| Crystal | Space group | Theory | γ [mJ/(mol K²)] | expt. |
|---|---|---|---|---|
| LaRhIn5 | P4/mmm | PBEsol with the coupling to phonons | 6.94 | Sommerfeld coefficient 5.698 mJ/(mol K²) (from the heat capacity) |
| Nb3Sb | Pm-3n | PBEsol with the coupling to phonons | 3.85 | Sommerfeld coefficient 4.4 mJ/(mol K²) (A15, heat capacity) |
| NbO | Pm-3m | PBEsol with the coupling to phonons | 2.66 | Sommerfeld coefficient 2.48 mJ/(mol K²) (ordered defect NaCl) |
| BaPtSb | P63/mmc | PBEsol with the coupling to phonons | 13.85 | BaPtSb (P-6m2): Sommerfeld coefficient 6.87 mJ/(mol K²) (by heat capacity, on single crystals) |
| NbC | P63/mmc | PBEsol with the coupling to phonons | 3.09 | NbC (Fm-3m): Sommerfeld coefficient 2.84 mJ/(mol K²) (nearly stoichiometric composition) |
| La2C3 | C2/m | PBEsol with the coupling to phonons | 9.68 | La2C3 (I-43d): Sommerfeld coefficient 10.6 mJ/(mol K²) (with about 2% of the carbon missing, below 15 K, from the heat capacity, on a polycrystal) |
| YbAl2 | Fd-3m | PBEsol with the coupling to phonons | 7.69 | Sommerfeld coefficient 12 mJ/(mol K²) |
| LaCoGe3 | I4mm | PBEsol with the coupling to phonons | 5.61 | Sommerfeld coefficient 4.4 mJ/(mol K²) |
| LaCuGa3 | I4mm | PBEsol with the coupling to phonons | 5.59 | Sommerfeld coefficient 4.2 mJ/(mol K²) (from 2 to 7 K, from the heat capacity, on a polycrystal) |
| B20 PtAl | - | PBEsol with the coupling to phonons | 0.78 | Sommerfeld coefficient 0.86 mJ/(mol K²) (roughly, at low temperatures, from the heat capacity, on a single crystal) |